Computed values

Calculations on hexagonal CaLaPt4In2 (P-6m2) with r2SCAN yield an unscreened intraband plasma energy of 4.69 eV, a minimum Drude plasma frequency over polarization directions of 4.18 eV, a lowest plasmon excitation energy of 11.61 eV, a plasmonic figure of merit −ε′/ε″ at 633 nm of 0.41, a fraction of incident sunlight absorbed by an opaque specimen of 37 % and a daylight transmittance of a 10 nm film of 36 %.

Calculations on the strontium self-interstitial (Sr_i) in tetragonal Sr2TeF2 (I4/mmm) with r2SCAN with HSE06 band edges (remark: further charges may be stable) yield a zero-phonon line for hole capture in charge state +1 of 2.00 eV, a d_FC (hole capture, initial charge state +1) of 0.92 eV, a mean phonon energy ħω for hole capture at q = +1 of 13 meV, a lower bound on the HR factor for hole capture at charge +1 of 71.6, a classical barrier ΔE_b for non-radiative hole capture in the +1 charge state of 0.31 eV and an emission maximum assuming radiative hole capture by a center of charge +1 of 1.07 eV.

Calculations on trigonal Bi3Mn4O12(NO3) (P312) with r2SCAN+U+rVV10 yield a calculated VBM–CBM gap of 1.58 eV.

Calculations on tetragonal Mo2RhCu (P4/mmm) with PET-OMAD-S (machine-learned potential) yield a G_H of 83.76 GPa, a Hill Young's modulus E_H of 225.0 GPa, an elastic constant C11 of 283.9 GPa, an elastic constant C12 of 218.1 GPa, an elastic constant C13 of 205.1 GPa and an elastic constant C33 of 328.2 GPa.

With r2SCAN, we obtain for the (110) facet of tetragonal BaZnGe3 (I4mm) a surface energy γ of 0.65 J/m².

Calculations on hexagonal SrCuSn (P63/mmc) with HSE06 yield a D(E) averaged from about 0.2 eV below to about 0.2 eV above E_F of 0.544 states/eV per atom.

Calculations on CsIn3Cl8 (P-3m1) with HSE06 yield a calculated VBM–CBM gap of 3.45 eV.

With r2SCAN, we obtain for Ag3(NO3)2(N3) (Cmc21) a maximum polar LO phonon wavenumber of 2141 1/cm.

With r2SCAN+U+rVV10, we obtain for rhombohedral FeSbO3 (R-3) a crystallographic density D_x of 5.00 g/cm^3.

Calculations on monoclinic Zr8C3N4 (C2/m) with r2SCAN yield an unscreened intraband plasma energy of 3.65 eV, a minimum Drude plasma frequency over polarization directions of 3.43 eV, a lowest plasmon excitation energy of 17.30 eV, a plasmonic figure of merit −ε′/ε″ at 633 nm of 0.15, a fraction of incident sunlight absorbed by an opaque specimen of 45 % and a daylight transmittance of a 10 nm film of 35 %.

Calculations on tetragonal ZrTiGa2 (P4/mmm) with r2SCAN yield a compression modulus of 113 GPa.

With r2SCAN+rVV10 with HSE06 band edges, we obtain for YF3 (010) on hexagonal BN (0001) a ΔE_v (YF3 relative to BN) of -4.12 eV and a ΔE_c (YF3 relative to BN) of 0.68 eV.

Calculations on rhombohedral La2PtS (R-3m) (fixed La2PtSe cell) with LDA yield a calculated VBM–CBM gap of 0.00 eV.

With r2SCAN, we obtain for Rh2SiBi (Pmc21) a C44 of 70.9 GPa, a C55 of 89.0 GPa and a C66 of 67.6 GPa.

With r2SCAN, we obtain for tetragonal Fe2NbGa (P4/mmm) an average interband dielectric loss factor ε″ over the 800–2500 nm band of 36.

Calculations on monoclinic Nb3As4 (Cm) with r2SCAN+rVV10 yield a ΔH_f of -0.72 eV atom⁻¹.

With r2SCAN + SOC, we obtain for conduction-band electrons in orthorhombic La2ScTaO7 (Imma) a S (300 K, doping 1e+18 cm⁻³) of -630 μV/K, a S (300 K, doping 1e+19 cm⁻³) of -432 μV/K, a S (300 K, doping 1e+20 cm⁻³) of -241 μV/K and a S (300 K, doping 1e+21 cm⁻³) of -66 μV/K.

Calculations on monoclinic RbBiO2 (C2/c) with r2SCAN+rVV10 yield a compression modulus of 32 GPa.

With r2SCAN+D3(BJ), we obtain for NaC9H7O7 (P-1) (-1.5% uniaxial strain along [001], other dimensions held) a static relative permittivity of 4.5.

With r2SCAN, from the Fermi surface, we obtain for orthorhombic Sc3ZrN4 (Cmmm) a mean plasma frequency of 5.06 eV.

Calculations on monoclinic Ba8Au2Ga (Cm) with r2SCAN yield a free-carrier plasma frequency of 1.13 eV, a r.m.s. Fermi speed of 1.62 ×10⁵ m/s, a ρ_0λ product of 67.2 ×10⁻¹⁶ Ω m², an ω_p,min of 1.02 eV, a largest principal plasma frequency of 1.26 eV and a ρλ product along the best axis of 56.2 ×10⁻¹⁶ Ω m².

With r2SCAN+U, we obtain for monoclinic LaNi2O4 (C2/c) a C46 of 3.2 GPa.

With r2SCAN, we obtain for the (103) facet of tetragonal ErCo2B2 (I4/mmm) (treated as non-magnetic) a surface energy γ of 2.28 J/m².

Calculations on Ca2Mg2CuP3 (P63/mmc) with r2SCAN yield a Cu 3d orbital occupancy per atom of 9.8, an occupied Cu 3d band centre relative to the VBM of -3.10 eV, a P 3p orbital occupancy per atom of 4.9 and an occupied P 3p band centre relative to the VBM of -2.90 eV.

Calculations on SrDy2Al2O7 (I4/mmm) with r2SCAN yield a compression modulus of 193 GPa. Measurements on it find a bulk modulus of 188 GPa (polycrystal, sound velocity).

Calculations on rhombohedral Na2NiO2 (R-3m) with r2SCAN yield a ΔH_f of -1.12 eV atom⁻¹.

With r2SCAN, we obtain for CaMgCu2Ge2 (P-3m1) a Cu 3d orbital occupancy per atom of 9.7, an occupied Cu 3d band center relative to the Fermi level of -3.49 eV, a Ge 4s orbital occupancy per atom of 1.7, an occupied Ge 4s band center relative to the Fermi level of -8.78 eV, a Ge 4p orbital occupancy per atom of 3.9 and an occupied Ge 4p band center relative to the Fermi level of -2.83 eV.

With HSE06, we obtain for cubic perovskite TlMgF3 a calculated smallest direct band-gap energy E_g,dir of 5.37 eV, a bandgap calculated with spin–orbit coupling (SOC) of 5.02 eV and a calculated minimum direct band gap with spin-orbit coupling of 5.16 eV.

With r2SCAN, we obtain for monoclinic Sr2InIO6 (C2/m) an abs(C_Q) for In of 29.1 MHz, a highest nuclear quadrupole resonance frequency of indium of 4.86 MHz, an electric field gradient V_zz at I of 2.06 ×10²¹ V/m², an EFG asymmetry (I) of 0.64, an abs(C_Q) for I of 34.3 MHz and a highest nuclear quadrupole resonance frequency of iodine of 9.61 MHz.

Calculations on holes in Bi3In3S8 (R-3m) with HSE06 + SOC yield a S (900 K, doping 1e+18 cm⁻³) of -9 μV/K, a S (900 K, doping 1e+19 cm⁻³) of -9 μV/K, a S (900 K, doping 1e+20 cm⁻³) of -9 μV/K and a S (900 K, doping 1e+21 cm⁻³) of -13 μV/K.

Calculations on monoclinic BiSb3Te3S3 (Cm) with r2SCAN+rVV10 yield an intralayer electron effective mass of 0.17 m_e, a DOS effective mass m_d* of the conduction band of 0.23 m_e, a N_C (300 K) of 2.7e+18 per cm³, a CB1–CB2 separation of 0.61 eV, an effective mass of holes of 0.24 m_e and an in-plane hole effective mass of 0.24 m_e.

Calculations on monoclinic LaY3Ti4O12 (Pm) with r2SCAN+U yield a DOS effective mass m_d* of the conduction band of 2.1 m_e, a N_C (300 K) of 7.6e+19 per cm³, an energy difference from the first conduction band to the next with the same spin of 0.14 eV, an energy separation to the opposite-spin conduction band minimum of 0.46 eV, an effective mass of holes of 15 m_e and a hole DOS mass m_dh of 9.8 m_e.